Calculated properties

B2Cr3 (space group P4/mbm) by TM => electronic DOS in a window of about ±0.2 eV centered on the Fermi energy 0.743 states/eV per atom
C7H14N4O5S (space group P1) by DFT-HSE06 => calculated band gap 4.86 eV
ZnIn2Ga2 (space group R-3m) by DFT-r2SCAN => Ga quadrupolar coupling magnitude 17.9 MHz, maximum gallium nuclear quadrupole resonance (NQR) frequency 8.94 MHz
O4SrTe (space group Pbcn), electron transport by HSE06 with spin–orbit coupling => thermopower S with 1e+18 carriers/cm³ at 300 K -415 uV/K, thermopower S with 1e+19 carriers/cm³ at 300 K -223 uV/K, thermopower S with 1e+20 carriers/cm³ at 300 K -76 uV/K
matlockite-type ClOSm by GW (G0W0@r2SCAN) (remark: 4f levels left out) => calculated band gap 6.97 eV; vs expt.: optical gap = 4.74 eV (tetragonal layered, DyOCl-type, powder, diffuse reflectance spectroscopy)
ordered Sb2Se2.25S0.75 (space group P-1), Sb-site Ca by r2SCAN+rVV10, against HSE06's band edges => defect donor level below the conduction band edge 1.15 eV, EA − EV 0.34 eV, min(ET − EV, EC − ET) for the deepest defect level 0.34 eV
ErLi4Te8Tm3 (space group R-3m) by r2SCAN+rVV10 => me* 0.40 m_e
Ba2CsS4Sn (space group Cmcm) by r2SCAN+rVV10 => DOS(EF) 0.052 per eV per atom